{"formula": "GeSiC2", "sg": "P-6m2", "case": "-2% uniaxial strain along [1-100]", "xc": "PBE+D3", "mean electron mass [m_e]": 0.51}
{"formula": "PdKH4", "sg": "Cmmm", "xc": "r2SCAN+rVV10", "volume [Å³/atom]": 11.4}
{"formula": "Be2BaN2", "sg": "I4/mcm", "xc": "LAK", "remark": "doubtful", "hole mass (harmonic mean over directions) [m_e]": 2.159}
{"formula": "L10 AlTi", "case": "at 6 GPa", "xc": "EAM (force field)", "lowest optical phonon at the zone centre (negative if imaginary) [cm⁻¹]": 300.6}
{"formula": "TiMoSi", "sg": "P3m1", "xc": "r2SCAN meta-GGA", "density of states within about 0.2 eV of the Fermi level [states/eV per atom]": 0.539, "mean Fermi velocity [10⁵ m/s]": 3.444, "elastic constant C11 [GPa]": 179.2, "elastic constant C12 [GPa]": 118.5, "elastic constant C13 [GPa]": 147.8, "elastic constant C33 [GPa]": 223.3}
{"formula": "Al2AcSi2", "sg": "P4/nmm", "xc": "r2SCAN meta-GGA", "shear modulus [GPa]": 19, "Young's modulus [GPa]": 52}
{"formula": "Mg2SiO4", "sg": "Fd-3m", "measured": "a = 8.065 Å (γ, spinel type (ringwoodite), single crystal), density = 3.56 g/cm³ (ringwoodite, calculated (X-ray) density, Mg end-member)", "xc": "GGA-PBEsol", "lattice constant a [Å]": 8.077, "density [g/cm³]": 3.547, "mean distance to the nearest neighbour [Å]": 1.785, "shortest distance from O to its first shell of neighbours [Å]": 1.673, "longest distance from O to its first shell of neighbours [Å]": 1.673}
{"formula": "Au2Cs3Br", "sg": "P4/mmm", "xc": "HSE06 hybrid DFT", "calculated band gap [eV]": 1.99}
{"formula": "Li3TaS4", "sg": "I-42m", "xc": "r2SCAN+rVV10", "density [g/cm³]": 3.21, "energy above competing phases [meV/atom]": 48, "cohesive energy [eV/atom]": 4.53}
{"formula": "NaAgTe", "sg": "P-6m2", "xc": "r2SCAN meta-GGA", "density [g/cm³]": 5.05, "energy above competing phases [meV/atom]": 84, "cohesive energy [eV/atom]": 2.65}
{"formula": "Sb2O3", "sg": "P21/m", "measured": "Sb2O3 (phase not stated): cohesive energy = 4.0547 eV per atom (0 K); Sb2O3 (valentinite, Pccn): density = 5.844 g/cm³ (X-ray)", "xc": "r2SCAN+rVV10", "density [g/cm³]": 4.89, "cohesive energy [eV/atom]": 4.21}
{"formula": "TaIr2Al", "sg": "P4/mmm", "xc": "GGA-PBEsol", "remark": "without LO-TO splitting", "top optical phonon [cm-1]": 359}
{"formula": "HfZrSe4", "sg": "C2/m", "case": "sheet, 2 layers", "xc": "PET-OMat-S+D3(BJ) (machine-learned potential)", "cleavage energy [J/m2]": 0.46}
{"formula": "zinc-blende GaAs", "sg": "F-43m", "case": "+2.4% uniaxial strain along [110], other dimensions held", "measured": "unstrained GaAs (sphalerite, F-43m): band gap = 1.43 eV (at Γ)", "xc": "GGA-PBEsol", "calculated band gap [eV]": 0.17}
{"formula": "Rb4AsTe4", "sg": "P3", "xc": "r2SCAN+rVV10", "density [g/cm³]": 4.15, "cohesive energy [eV/atom]": 2.68}
{"formula": "Ti2Sb", "sg": "I4/mmm", "xc": "r2SCAN meta-GGA", "largest atomic moment [μB]": 0.58, "magnetisation [T]": 0.00, "size of the spin polarisation at Fermi level [%]": 0.0, "lead of parallel spins over the best other order [meV per magnetic atom]": -14}
{"formula": "Cu2TlKO2", "sg": "Imm2", "xc": "r2SCAN meta-GGA", "density [g/cm³]": 5.91, "energy above competing phases [meV/atom]": 2, "cohesive energy [eV/atom]": 3.58}
{"formula": "ZnRa2F6", "sg": "Fm-3m", "xc": "HSE06 hybrid DFT", "calculated band gap [eV]": 7.29}
{"formula": "Si2N2O", "sg": "Cmc21", "measured": "formation enthalpy = -887.5 kJ/mol (sinoite, 298.15 K)", "xc": "revPBE", "remark": "doubtful: it includes the strain energy of another functional's geometry", "energy of formation [eV/atom]": -1.61}
{"formula": "NaI", "sg": "Fm-3m", "measured": "Poisson's ratio = 0.274 (298.15 K), longitudinal speed of sound = 2.72 km/s (298 K), transverse speed of sound = 1.518 km/s (NaCl structure, polycrystal, derived from elastic constants and density, VRH average), Debye temperature = 164 K (calorimetric, near 0 K, from T^3 law)", "xc": "GGA-PBE", "Poisson's ratio (Hill average)": 0.269, "longitudinal speed of sound in a polycrystal [km/s]": 2.744, "transverse speed of sound in a polycrystal [km/s]": 1.543, "elastic Debye temperature [K]": 156.9}
{"formula": "L10 CuAu", "sg": "P4/mmm", "case": "+1.5% biaxial strain in the (001) plane", "measured": "unstrained CuAu (P4/mmm): volume = 14.39 Å³/atom (diffraction)", "xc": "EAM (force field)", "volume [Å³/atom]": 14.4}
{"formula": "LaCdIn", "sg": "P63mc", "xc": "r2SCAN meta-GGA", "density [g/cm³]": 7.21, "energy above competing phases [meV/atom]": -52, "cohesive energy [eV/atom]": 3.09, "states at Fermi level [per eV per atom]": 0.10}
{"formula": "SnBr2", "sg": "Pbcn", "measured": "SnBr2 (Pnma): formation enthalpy = -61.4 kcal/mol (298 K)", "xc": "r2SCAN+rVV10", "energy of formation [eV/atom]": -0.79}
{"formula": "SnBaRb2Po4", "sg": "I-42m", "xc": "r2SCAN+rVV10", "density [g/cm³]": 6.34, "energy above competing phases [meV/atom]": 14, "cohesive energy [eV/atom]": 3.11}
{"formula": "Al2Au2Pa", "sg": "I4/mmm", "xc": "GGA-PBEsol", "energy of formation [eV/atom]": -0.45}
{"formula": "beta-SiC", "case": "+2% uniaxial strain along [110]", "measured": "unstrained SiC (3C, F-43m): hole mass = 0.45 m_e", "xc": "DFT-LDA", "hole mass (harmonic mean over directions) [m_e]": 0.514, "energy relative to the unstrained cell [meV/atom]": 5.875, "uniaxial stress, positive in tension [GPa]": 9.211}
{"formula": "In2NP", "sg": "P-4m2", "xc": "r2SCAN meta-GGA", "density [g/cm³]": 5.632, "mean distance to the nearest neighbour [Å]": 2.304, "lattice constant a [Å]": 3.863, "lattice constant c [Å]": 5.425, "mean distance from the P site to its 4 nearest neighbours [Å]": 2.495}
{"formula": "BaAlH5", "sg": "Pna21", "xc": "r2SCAN meta-GGA", "static permittivity": 15.4}
{"formula": "Co6WTa", "sg": "P-6m2", "xc": "r2SCAN meta-GGA", "lowest optical phonon at the zone centre (negative if imaginary) [cm⁻¹]": 107.7}
{"formula": "YHBr", "sg": "R-3m", "xc": "rev-vdW-DF2", "depth of a free layer's highest filled level below the vacuum's [eV]": 3.54, "step in the vacuum level across a free layer [eV]": 0.00, "calculated excess of a free layer's band gap over the crystal's [eV]": 0.00, "net moment of a free layer [μB per nm²]": 0}
{"formula": "Li2MgPb", "sg": "P63/mmc", "case": "(0001) surface, 13.0 Å film", "xc": "GGA-PBE", "remark": "doubtful: the k-mesh, or the interpolation on it, may be too coarse", "work function [eV]": 2.72}
{"formula": "Al8Cu4Mg", "sg": "I4/mmm", "xc": "r2SCAN meta-GGA", "energy of formation [eV/atom]": -0.15}